formula & symmetry & expt. & theory & remark & result \\
\hline
defect chalcopyrite CdGa2Se4 & No. 82 & electronic permittivity 6.7 (in the basal plane) & hybrid DFT (HSE06) & - & clamped-ion dielectric permittivity ε(∞) 6.36; real part of the refractive index 2.52; linear birefringence 0.006; reflectance R (hν < E_g) 0.187; optical polarizability 27.3 Å³ per formula unit \\
La1 O6 Sb1 Zr1 & No. 163 & - & DFT (r2SCAN) & - & clamped-ion dielectric permittivity ε(∞) 3.88; ionic dielectric constant 14.3; real part of the refractive index 1.97; linear birefringence 0.136; reflectance R (hν < E_g) 0.107; optical polarizability 15.3 Å³ per formula unit \\
Cs4 F12 Mn2 Pd1 & No. 141 & - & r2SCAN+U and HSE06 & - & clamped-ion dielectric permittivity ε(∞) 2.40; ionic dielectric constant 4.03; real part of the refractive index 1.55; linear birefringence 0.027; reflectance R (hν < E_g) 0.046; optical polarizability 26.7 Å³ per formula unit \\
BiSbTeSe2 & R3m & BiSbTeSe2 (alloy, R-3m): electronic permittivity 35 (in the basal plane, infrared reflectance and interference fringes) & r2SCAN and r2SCAN+rVV10 & - & clamped-ion dielectric permittivity ε(∞) 21.1; ionic dielectric constant 55.5; real part of the refractive index 4.59; linear birefringence 1.126; reflectance R (hν < E_g) 0.413; optical polarizability 31.1 Å³ per formula unit \\
F1 Mn1 P1 Sr1 & No. 129 & - & hybrid DFT (HSE06) & - & clamped-ion dielectric permittivity ε(∞) 5.93; real part of the refractive index 2.44; linear birefringence 0.596; reflectance R (hν < E_g) 0.175; optical polarizability 10.9 Å³ per formula unit \\
rutile-type CaBr2 & - & - & r2SCAN and r2SCAN+rVV10 & has imaginary modes & clamped-ion dielectric permittivity ε(∞) 3.01; real part of the refractive index 1.73; linear birefringence 0.025; reflectance R (hν < E_g) 0.072; optical polarizability 9.48 Å³ per formula unit; highest polar LO phonon frequency 263 1/cm \\
Gd2 O2 Se1 & No. 164 & - & hybrid DFT (HSE06) & - & clamped-ion dielectric permittivity ε(∞) 5.05; real part of the refractive index 2.25; linear birefringence 0.006; reflectance R (hν < E_g) 0.148; optical polarizability 12.4 Å³ per formula unit \\
ZrF4 & P21/c & ZrF4 (phase not stated): refractive index 1.59 (monoclinic) & hybrid DFT (HSE06) & - & clamped-ion dielectric permittivity ε(∞) 2.58; real part of the refractive index 1.60; linear birefringence 0.031; reflectance R (hν < E_g) 0.054; optical polarizability 4.94 Å³ per formula unit \\
B1 Cu2 In1 S4 & No. 82 & - & DFT (r2SCAN) & - & clamped-ion dielectric permittivity ε(∞) 7.72; ionic dielectric constant 2.55; real part of the refractive index 2.78; linear birefringence 0.020; reflectance R (hν < E_g) 0.222; optical polarizability 23.1 Å³ per formula unit \\
In2 N2 Sr1 & No. 194 & - & DFT (r2SCAN) & - & clamped-ion dielectric permittivity ε(∞) 8.52; ionic dielectric constant 9.20; real part of the refractive index 2.92; linear birefringence 0.247; reflectance R (hν < E_g) 0.240; optical polarizability 15.0 Å³ per formula unit \\
Bi2 O6 Te1 & No. 64 & - & hybrid DFT (HSE06) & - & clamped-ion dielectric permittivity ε(∞) 5.13; real part of the refractive index 2.27; linear birefringence 0.102; reflectance R (hν < E_g) 0.150; optical polarizability 16.7 Å³ per formula unit \\
orthorhombic perovskite SmScO3 & - & - & r2SCAN+D3 & - & clamped-ion dielectric permittivity ε(∞) 4.47 \\